DFT results

r2SCAN predicts that ScMgCo4 (1 1 0) (F-43m) (terminated by half a plane of Co over ScMgCo2) has an outward relaxation of surface Co atoms relative to the slab center of -0.18 Å.
HSE06 gives vysotskite (PdS) (P42/m) a net spin moment of 0.00 μB per atom.
a learned potential gives a-(SiO2)0.534(MgO)0.419(Ta2O5)0.047 a specific mass of 3.161 g/cm^3, an atomic density (N) of 75.542 atoms/nm³ and a mean cation coordination number of 4.453.
HSE06 predicts that SrP2 (P21/c) has a computed min. direct gap of 1.71 eV. Experimentally, SrP2 (P21/c) has a smallest direct gap of 1.5 eV (UV-vis spectroscopy).
r²SCAN+rVV10 predicts that the rhombohedral Ni3S2(10-11)/α-Li2O(111) interface (remark: this method failed a lab check: work of separation) has a work of separation W_sep of 0.552 J/m².
r²SCAN+rVV10 predicts that VReN4H4 (Pmma) has an average volume per atom of 7.6 Å3/atom.
r2SCAN gives a 2D form of WMoS3Se (uniaxial ΔL/L0 = -2% along the in-plane direction orthogonal to a shortest lattice vector) (remark: without LO-TO splitting) a highest phonon wavenumber at q = 0 (without LO–TO splitting) of 447 cm-1.
r²SCAN+rVV10 gives a-(Ta2O5)0.29(TeO2)0.71 (remark: a learned potential made the glass) an average Born effective charge of O of -2.35 e, an average Born effective charge of Ta of 6.43 e and an average Born effective charge of Te of 4.32 e.
r²SCAN with HSE06 band edges predicts that a C_O center in Bi2Si3O9 (P63/m) (Wyck. 12i, x/a = 0.08, y/b = 0.66, z/c = 0.61) has a transition level ε(-2/-1) measured from the VBM of 3.60 eV and a transition level ε(-2/-1) measured down from the CBM of 1.48 eV.
r²SCAN with HSE06 band edges predicts that a N_O center in M-type LuTaO4 (C2/c) (Wyck. 8f, x/a = 0.25, y/b = 0.47, z/c = 0.22) has a transition level ε(+2/+3) measured from the VBM of 1.05 eV, a transition level ε(+2/+3) measured down from the CBM of 4.67 eV, a transition level ε(-1/0) measured from the VBM of 1.85 eV and a transition level ε(-1/0) measured down from the CBM of 3.87 eV.
r²SCAN+rVV10 gives CaMg2Bi2 (0001) (P-3m1) (terminated by Mg over Bi, from the bulk band edges) a valence band maximum below the vacuum level of 3.68 eV.
r2SCAN predicts that NbCoGa5 (P4/mmm) has an absorptive part ε2 of the interband dielectric function averaged from 800 to 2500 nm of 24.
r2SCAN gives CaPbTe2 (R-3m) a volumetric mass density of 6.145 g/cm^3, a mean NN distance of 3.221 Å, an a-axis lattice constant of 4.568 Å, a unit-cell edge length c of 22.54 Å and a mean Ca-site bond distance (CN = 6) of 3.203 Å.
r²SCAN + SOC predicts that ScVZn4 (F-43m) has a μ_orb of Sc (spins ∥ a) of -0.003 μ_B and a μ_orb of V (spins ∥ a) of -0.029 μ_B.
r2SCAN gives Ba3CaRu2O9 (01-11) (P-3m1) (terminated by O over Ba3O, from the bulk band edges) a valence band maximum below the vacuum level of 3.54 eV.
r2SCAN predicts that TiMnRhSi (F-43m) (remark: signs depend on the cell's orientation) has a piezo constant e14 of -0.61 C/m².